antifluorite magnesium stannide (Fm3̄m), under an applied pressure of 1 GPa by LDA => volume 24.1 Å³/atom; vs experiment: Mg2Sn (Fm-3m) at ambient pressure: volume 25.80 Å³/atom (diffraction)
NdBeSi (P6₃/mmc) by PBE => volume 19.2 Å³/atom
K₃LuI₆ (R3̄) by r²SCAN+rVV10 => formation energy -1.61 eV/atom
Y₂AuZn₂Sn (P3m1) by r2SCAN => net magnetic moment 0.00 μB/atom
LiYS₂ (R3̄m) by PBEsol => volume 19.6 Å³/atom
InGaZnO4 (R3m), (11-20) surface, 6.6 Å film by PBEsol => surface energy 1.09 J/m2
LaN₃O₆ (R3m), substitutional hafnium on the lanthanum site, substitution level 1/5 by r2SCAN => net spin moment of the cell 1 μB, largest spin moment on one atom 0.055 μB
Cu₂Se (copper(I) selenide) (Pn3̄m), under an applied pressure of 4.5 GPa by PBE => computed band gap 1.75 eV; vs experiment: Cu2Se (phase not stated) at ambient pressure: band gap 1.4 eV (300 K, indirect)
NaCaFe4P4 (Cmmm) by r²SCAN+rVV10 => volume 14.2 Å³/atom
AgTlSe₂ (I4̄2d) by PET-OMAD-S (machine-learned potential) => bulk modulus 48 GPa
alpha-lead(II) oxide (P4/nmm), two-dimensional structure, 1 monolayer by LDA => cleavage energy 0.34 J/m2
1T-PdSe2 (P-3m1), wavelength: 633, thickness: 10 by r2SCAN => chroma C* 1, share of sunlight that a flat surface absorbs 29 %, transmittance of daylight through a film 10 nm thick 15 %, width of the hyperbolic range of photon energy 0.00 eV, contrast of the reflectance between polarisations at 633 nm 8 points, mean absorption of a small sphere in water from 400 to 700 nm 10.9 μm² per μm³
Ca₂ZnP₂ (Cmc2₁) by HSE06 => computed band gap 1.71 eV
YPdIn (Pnma) by PBE => density 7.70 g/cm³, cohesive energy 4.20 eV/atom, states at Fermi level 0.52 per eV per atom
full-Heusler Ru₂MnSn by r2SCAN => volume 14.9 Å³/atom
M'-yttrium tantalate (P2/c) by LDA => lattice constant a 5.067 Å, lattice constant b 5.348 Å, lattice constant c 5.242 Å, density 7.858 g/cm³, mean distance to the nearest neighbour 1.966 Å, β of the conventional cell 96.69 °; vs experiment: a = 5.108 Å (powder XRD, on the paper's own axes); YTaO4 (M' monoclinic, P2/c): density 7.55 g/cm³ (lightly doped phosphor)
TaNb5C3N3 (P31m), 1 + 1 superlattice by PBEsol => density of states within about 0.4 eV of the Fermi level 0.396 states/eV per atom
KNa2AgO2 (I4mm) by PBEsol => mean electron effective mass 0.70 m_e
SrHfP₂ (R3̄m) by HSE06+D3 => density 6.30 g/cm³, energy above competing phases -28 meV/atom
TaB₂ (tantalum diboride) (P6/mmm), cell parameters taken from HfB₂ by PBE => lowest optical phonon at the zone centre (negative if imaginary) 331.9 cm⁻¹
RbCuHgTe₂ (I4̄m2) by HSEsol => net magnetic moment 0.00 μB/atom
RuPo₂ (R3) by r²SCAN+rVV10 => net magnetic moment 0.00 μB/atom
Cs₂KInBi₂ (Ibam) by PBE => density 4.86 g/cm³, cohesive energy 2.02 eV/atom
RbCoO₂ (Cmcm) by r2SCAN => volume 19.5 Å³/atom